Within r2SCAN, MgSiO<sub>3</sub> (P-1) is found to have a bulk modulus of 111 GPa. In experiments on MgSiO3 (akimotoite), the bulk modulus is 212 GPa (adiabatic).
Within r²SCAN, Reuss's bound at 300 K, HfGeO4 (I41/a) is found to have a bulk modulus of 227 GPa. Measurements on it find a bulk modulus of 242 GPa (high-pressure angle-dispersive powder X-ray diffraction).